compound & symmetry & method & result & expt. \\
\hline
AsRhV & P-62m, hexagonal & r2SCAN meta-GGA & atomic volume 15 Å³ per atom & - \\
FeO$_{4}$Ta & P2/c, monoclinic & r2SCAN meta-GGA & density ρ 7.65 g/cm³; formation energy ΔE$_{cp}$ relative to the most competing phases 2 meV/atom; E$_{coh}$ 6.50 eV per atom & - \\
Ga$_{2}$O$_{3}$ & Cc, monoclinic & r2SCAN, harmonic & r2SCAN frequency of the lowest optical mode at Γ (negative values denote imaginary frequencies) 67 1/cm; highest q = 0 phonon frequency from the analytic part of the r2SCAN dynamical matrix 774 1/cm; lowest r2SCAN vibrational frequency among modes that double the unit cell (negative for an imaginary mode) 40 1/cm; r2SCAN imaginary soft-mode frequency (most negative value, 0 if none) 0 1/cm; highest frequency in the r²SCAN phonon dispersion 784 1/cm; mean vibrational frequency from the r²SCAN functional 389 1/cm & Ga2O3 (monoclinic beta, C2/m): highest zone-centre phonon = 766.9 cm⁻¹ (single crystal, 293 K, polarized micro-Raman) \\
CrLi$_{3}$MnO$_{5}$ & C2/m, monoclinic & r2SCAN+U & density ρ 4.08 g/cm³; formation energy ΔE$_{cp}$ relative to the most competing phases 14 meV/atom & - \\
Al$_{2}$CaZn$_{2}$ & I4/mmm, tetragonal & linear response in PBEsol & electron-phonon coupling constant λ 0.30 & - \\
NbO$_{8}$TaY$_{2}$ & P2, monoclinic & HSE06@PBE & computed VBM–CBM gap 5.6 eV & - \\
ordered NiGe$_{0.5}$Si$_{0.5}$ & Pmn2$_{1}$, orthorhombic & GGA-PBE & lattice parameter along the a axis 3.392 Å; cell parameter along the b axis 5.330 Å; cell parameter along the c axis 5.741 Å; density ρ 6.979 g/cm³; ⟨d$_{NN}$⟩ 2.323 Å; shortest interatomic distance 2.279 Å & - \\
TiTaN3 & Pnma & r2SCAN meta-GGA & density ρ 8.41 g/cm³; E$_{coh}$ 6.67 eV per atom & - \\